Table 3. Electron affinity of some elements
Element	EA (kJ/mol)
Sc	17
Ti	7.3
V	51
Cr	65
Mn	unbound
Fe	15